First-principles data

crystal & symmetry & system & measured & theory & remark & result \\
\hline
C$_{2}$F$_{4}$ & P2$_{1}$/c, monoclinic & - & - & r2SCAN+rVV10 & - & DOS effective mass m$_{d}$* of the conduction band 1.7 m_0; effective density of states in the conduction band at room temperature 5.7e+19 cm^-3; energy of the next conduction band above the lowest one 0.35 eV; hole mass 5.4 m_0; valence-band density-of-states effective mass 7.3 m_0; effective DOS N$_{v}$ (T = 300 K) 5e+20 cm^-3 \\
CsCl-type YZn & - & - & - & DFT-r2SCAN & - & CIELAB lightness 76; CIELAB a* 1; yellowness (b*) 0.00; C* (CIELAB color) 1 \\
SnGe2C & R3m & - & - & DFT-PBEsol & without LO-TO splitting & top zone-centre optical mode 595 cm-1 \\
CdGeAsP & I2$_{1}$2$_{1}$2$_{1}$, orthorhombic & (001) slab & - & DFT-r2SCAN & - & surface formation energy 0.7 J m⁻² \\
Mg$_{4}$Zn$_{3}$ & R$\bar{3}$, rhombohedral & - & - & DFT-r2SCAN & - & electric field gradient V$_{zz}$ at Zn -0.90 ×10²¹ V/m²; Zn quadrupolar asymmetry parameter η$_{Q}$ 0.99; Zn quadrupolar coupling constant C$_{Q}$ (absolute value) 2.67 MHz; position of the highest-frequency peak in the zinc NQR spectrum 0.707 MHz \\
BiSb$_{2}$As$_{5}$Te$_{6}$ & Pm, monoclinic & - & - & DFT-HSE06 & - & ΔH$_{mix}$ relative to Bi$_{3}$As$_{5}$Te$_{6}$ (Pm) and Sb$_{3}$As$_{5}$Te$_{6}$ (Pm) 6.471 meV per atom \\
Ag$_{6}$ReF$_{12}$ & R$\bar{3}$, rhombohedral & - & - & DFT-r2SCAN & - & total magnetic moment per atom 0.1 μB per atom \\
bixbyite-type Fe$_{2}$O$_{3}$ & - & - & Fe2O3 (hematite, R-3c): refractive index = 2.988; Fe2O3 (α, R-3c): electronic permittivity = 7 (in the basal plane, 298 K, infrared-active phonon modes) & r2SCAN+U shifted to the HSE06 gap & - & static index of refraction (electronic only) 2.31; optical dielectric constant 5.32; index of refraction n for 589 nm light 2.45; Abbe value 11; lowest photon energy with direct absorption coefficient α$_{dir}$ ≥ 1 μm⁻¹ 3.16 eV; computed energy difference ΔE (absorption onset minus band gap) 0.07 eV \\
Ba2Pd & Pnnm & - & - & DFT-r2SCAN & - & Im ε$_{inter}$ at ħω = 3 eV 6.0; Im ε$_{inter}$ at ħω = 5 eV 2.1 \\
Cs$_{2}$CeSc$_{2}$S$_{6}$ & C2/m, monoclinic & - & - & r2SCAN+rVV10 & - & energy offset between the first and second valence bands 0.00 eV \\
LaMgInSe3 & Cmcm & - & - & r2SCAN+rVV10 & - & d$_{NN}$(Mg–Se) 2.53 angstrom; d$_{NN}$(La–Se) 3.00 angstrom; d$_{NN}$(In–Se) 3.36 angstrom \\
MgAl$_{2}$O$_{4}$ & Imma, orthorhombic & - & - & DFT-r2SCAN & - & C$_{44}$ 170 GPa; C$_{55}$ 160 GPa; C$_{66}$ 91.1 GPa \\
GeSe2O6 & P21/c & -0.5% biaxial strain in the (100) plane & unstrained GeSe2O6 (P21/c): band gap = 5.27 eV (powder, optical diffuse reflectance) & PBEsol0 & - & computed E$_{gap}$ 6.5 eV \\
Ti$_{3}$Sn & Pm$\bar{3}$m, cubic & +1.6% biaxial strain in the (001) plane, other dimensions held & - & r2SCAN+SOC & - & Fermi-surface average of v$_{F}$ 1.783 10⁵ m/s; E$_{strain}$ 7.166 meV per atom; half-trace of the in-plane stress tensor (compression negative) 3.786 GPa \\
TbTe(100) [Fm$\bar{3}$m]/Mg(0001) [P6$_{3}$/mmc] junction & - & - & - & r2SCAN+rVV10 & - & work of separation 0.586 J m⁻²; shortest distance across the interface 2.99 angstrom; work function of TbTe minus that of Mg -0.460 eV \\
MgPbF$_{6}$ & R$\bar{3}$, rhombohedral & - & - & DFT-PBEsol & without LO-TO splitting & top zone-centre optical mode 549 cm-1 \\
WRh$_{2}$Cu & I4/mmm, tetragonal & - & - & DFT-r2SCAN & - & mean atomic volume 14 Å³/atom \\
Ba$_{3}$ScPu$_{2}$O$_{9}$ & P3m1, trigonal & - & - & r2SCAN+U & - & total magnetic moment per atom 0.1 μB per atom \\
GeSi$_{2}$Se$_{6}$ & C2/c, monoclinic & - & - & r2SCAN+rVV10 & - & dE_g/dP 24.5 meV/GPa; computed band-gap deformation potential dE_g/d ln V -0.64 eV; computed direct-gap volume deformation potential a$_{V}$ -0.64 eV; modulus of hydrostatic compression 26.3 GPa \\
Fr$_{2}$PbCl$_{4}$ & I4/mmm, tetragonal & - & - & r2SCAN+rVV10 & - & computed E$_{gap}$ 2.9 eV \\
NH$_{4}$CoPO$_{4}$·H$_{2}$O & Pnma, orthorhombic & - & - & r2SCAN+U+rVV10 shifted to the HSE06 gap & - & static index of refraction (electronic only) 1.63; optical dielectric constant 2.64; index of refraction n for 589 nm light 1.64; long-wavelength refractive-index anisotropy 0.031; optical birefringence at 589 nm 0.032; Abbe value 65 \\
CaBi$_{2}$Te$_{4}$ & R$\bar{3}$m, rhombohedral & - & - & MPB, on r2SCAN with the gap of HSE06 & the shortest wavelength that was tried & lower wavelength bound of a waveguide's anomalous-dispersion regime 878 nm \\
HfRu6Zn & P-6m2 & - & - & DFT-PBEsol & - & single-crystal elastic constant C33 438.7 GPa; single-crystal elastic constant C44 77.42 GPa; maximum phonon frequency at Γ (simulation cell) 245.2 cm-1; Hill-averaged Poisson ratio 0.351; polycrystalline longitudinal sound velocity 5.442 km/s; polycrystalline transverse sound velocity 2.608 km/s \\
Rb$_{2}$TcBr$_{2}$Cl$_{4}$ & I4/mmm, tetragonal & - & - & r2SCAN+SOC & - & magnetocrystalline anisotropy energy per unit volume -0.61 MJ/m³; magnetic anisotropy energy (MAE) -0.96 meV per magnetic atom \\